crystal; symmetry; system; theory; remark; highest phonon wavenumber at q = 0 (without LO–TO splitting) [1/cm]; observed
Y2PdAg; Fm-3m; -; r2SCAN meta-GGA; without LO-TO splitting; 164; -
TaAg2Ga3; P4mm; constrained to the TaAg2Al3 lattice; GGA-PBEsol; without LO-TO splitting; 211; -
Sr3Hf2VO9; C2/m; -; r2SCAN+U; "has imaginary modes; without LO-TO splitting"; 860; -
zeta′-Au5Sn; -; -; CHGNet 0.3.0 (machine-learned potential); without LO-TO splitting; 59; -
Ca5B3O9F; Cm; uniaxially strained by +0.75% along [010]; r2SCAN meta-GGA; without LO-TO splitting; 1339; -
Y2MgS4; Cmc21; -; r2SCAN meta-GGA; without LO-TO splitting; 342; -
BaHo2CoO5; Pnma; -; r2SCAN+U; "has imaginary modes; without LO-TO splitting"; 612; -
CoBiTe; Pmn21; -; GGA-PBEsol; without LO-TO splitting; 241; -
Sc7Fe2Te2; Imm2; -; PET-OMat-S (machine-learned potential); without LO-TO splitting; 252; -
CoMnCrO4; P4122; -; r2SCAN+U; without LO-TO splitting; 678; -
BaMgSn; Pnma; -; r2SCAN meta-GGA; without LO-TO splitting; 217; -
HfVSe3Te; P3m1; -; rVV10; without LO-TO splitting; 251; -
ordered In0.8Ga0.2As0.6Sb0.4; R3m; (11-20) in-plane biaxial strain of +0.5%; SOGGA; without LO-TO splitting; 217; -
NbIn2; P4/mmm; -; PET-MAD-S 1.6 (machine-learned potential); without LO-TO splitting; 192; -
Cu3Si2; R-3m; -; PET-OMAD-S (machine-learned potential); without LO-TO splitting; 336; -
K2TaSBr5; I4mm; -; r2SCAN meta-GGA; without LO-TO splitting; 477; -
CsDy2Cu3S5; Cmcm; -; r2SCAN meta-GGA; "has imaginary modes; without LO-TO splitting"; 349; -
Pb2OSe; P4/nmm; -; BEEF-vdW; without LO-TO splitting; 385; -
Sn2Ge3SeTe4; R3m; -0.8% biaxial strain in the (11-20) plane; rVV10; without LO-TO splitting; 163; -
MnAu4; I4/m; -; r2SCAN meta-GGA; without LO-TO splitting; 159; -
ordered BaEuIn0.5Ga1.5Al2; I4mm; -; GGA-PBEsol; without LO-TO splitting; 264; -
ordered Sn0.25Si0.125Ge0.625; Cm; -; DFT-LDA; without LO-TO splitting; 380; -
Rb3NpO4(OH)2·3H2O; C2/c; -; r2SCAN meta-GGA; without LO-TO splitting; 3649; -
A-type Y2O3; P-3m1; +5.4% shear strain between [0001] and [11-20]; GGA-PBEsol; without LO-TO splitting; 517; unstrained Y2O3 (Ia-3): highest zone-centre phonon = 592 cm⁻¹ (powder, Raman)